First-principles data

Q: What does r²SCAN give for CuZnAl in Pnma?
A: The interband ε_2 at 0.5 eV is 64, the interband ε_2 at 0.75 eV is 34, the interband ε_2 at 1 eV is 23, the interband ε_2 at 1.25 eV is 19, the interband ε_2 at 1.5 eV is 18 and the interband ε_2 at 2 eV is 15.

Task: estimate the r2SCAN+rVV10 result for monolayer CdI₂ stacked on monolayer MgPSe₃.
Answer: binding energy per unit area 10.3 meV/Å^2, interlayer distance 3.71 Å and interfacial dipole step ΔV -0.0153 eV

Task: estimate the r²SCAN result for orthorhombic Ir₂AgZn₃ in Cmmm.
Answer: formation energy per atom -0.19 eV per atom

Q: What does r²SCAN give for orthorhombic silicon carbide (SiC) in Pbca (remark: no self-trapped carrier was found)?
A: The self-trapping energy of the hole polaron is 0.00 eV.

Q: What does r²SCAN give for Ba6Pd2Pt in Pnnm?
A: The NN Ba–Pt separation is 3.09 Å and the NN Ba–Pd separation is 3.19 Å.

Task: estimate the r²SCAN result for monoclinic SrZrGe₂O₇ in C2.
Answer: electron effective mass along [001] 0.46 mₑ, electron effective mass m* parallel to the reciprocal axis a* 0.50 mₑ and m_e*[010] 0.59 mₑ

Task: estimate the r²SCAN result for tetragonal SrRh₂GaGe in P4/nmm.
Answer: formation energy per atom -0.79 eV per atom

Q: What does r²SCAN give for Mg2C in Fm-3m (-2% uniaxial strain along [111])?
A: The cell volume per atom is 13.1 Å³ per atom.

Task: estimate the MACE-MPA-0 (machine-learned potential) result for a neutral Hᵢ center in monoclinic Ca₆S₅ in C2/m (S-rich environment, 33 atoms per supercell).
Answer: defect formation enthalpy ΔH_f -0.90 eV

Task: estimate the r²SCAN result for pyrite-type ruthenium oxide.
Answer: cell volume per atom 9.5 Å³ per atom
Experiment gives RuO2 (P42/mnm) a volume of 10.45 Å³/atom (diffraction).

Task: estimate the r²SCAN result for orthorhombic TaFeP in Pnma.
Answer: elastic constant C11 486 GPa, elastic constant C12 206 GPa, elastic constant C13 165 GPa, elastic constant C22 444 GPa, elastic constant C23 205 GPa and elastic constant C33 483 GPa

Q: What does r2SCAN+rVV10 give for a (010) slab of monoclinic In₃AsSe₃ in Cm?
A: The VBM depth below vacuum is 5.48 eV.

Task: estimate the HSE06 result for monoclinic KCN₅O₂ in Cc ((001) plane strained biaxially by -1.5%, remaining dimensions unchanged).
Answer: theoretical direct gap E_g,dir 4.335 eV, E_strain 1.045 meV atom⁻¹ and average in-plane stress (tensile positive) -0.573 GPa

Task: estimate the r²SCAN result for tetragonal Y₅Rh₄Ga in P4/mmm.
Answer: V_zz(Ga) -0.56 ×10²¹ V/m², η of the EFG at Ga 0.00, absolute value of the nuclear quadrupole coupling constant of gallium 2.33 MHz and highest nuclear quadrupole resonance frequency of gallium 1.16 MHz

Q: What does HSE06+BSE give for cubic Cs₂LiSbCl₆ in Fm-3m?
A: The binding energy E_b of the lowest-energy direct exciton is 0.646 eV, the energy of the first bright exciton is 3.495 eV and the 589 nm refractive index with excitonic contributions included is 2.100.

Q: What does r2SCAN+D3(BJ) give for monoclinic C₆H₉NO₄S in P2₁/c?
A: The cell volume per atom is 9.5 Å³ per atom.
In experiments on C6H9NO4S (P21/c), the volume is 9.61 Å³/atom (163 K, diffraction).

Task: estimate the r2SCAN+U result for orthorhombic Gd₂CrSbO₇ in Imma.
Answer: electron band mass 0.70 mₑ

Task: estimate the r2SCAN with spin–orbit coupling result for monoclinic LiCeCuS₃ in P2₁/m.
Answer: spin splitting of the valence band 0.00 meV, k-linear spin-splitting coefficient of the valence band 0.00 eV Å, spin-orbit-induced spin splitting in the conduction band 0.00 meV and conduction band spin splitting parameter α_c 0.00 eV Å

Task: estimate the r²SCAN result for LaTaAsO in P4/nmm.
Answer: avg. Bader vol. (La) 19.4 Å3, avg. Bader vol. (Ta) 18.2 Å3, avg. Bader vol. (As) 27.2 Å3 and avg. Bader vol. (O) 13.1 Å3

Q: What does r²SCAN give for orthorhombic CeThTiN₄ in Cmcm?
A: The absolute value of the nuclear quadrupole coupling constant of titanium is 52.5 MHz and the highest nuclear quadrupole resonance frequency of titanium is 11.3 MHz.

Task: estimate the r²SCAN result for orthorhombic V₁₂NiGa₃ in Pmmm.
Answer: density of states at the Fermi energy 1.08 per eV per atom

Task: estimate the r²SCAN result for orthorhombic Ca₄(CN₂)N₂ in Pnma (at 300 kelvin).
Answer: median speed of the phonons responsible for heat conduction along the hardest heat-flow direction 2.4 km/s

Task: estimate the HSE06 with spin–orbit coupling result for conduction-band electrons in monoclinic YBiO₃ in C2/m.
Answer: Seebeck coefficient α for a doping density of 1e+18/cm³ at 900 K -690 uV/K, Seebeck coefficient α for a doping density of 1e+19/cm³ at 900 K -492 uV/K, Seebeck coefficient α for a doping density of 1e+20/cm³ at 900 K -297 uV/K and Seebeck coefficient α for a doping density of 1e+21/cm³ at 900 K -129 uV/K

Q: What does HSE06 give for a N_O center in O-La-Si glass (18.2 at.% La and 18.2 at.% Si, balance O) (avg. over sites) (remark: this method failed its lab check; a learned potential made the glass)?
A: The effective correlation energy U_eff at q = 0 is 0.25 eV.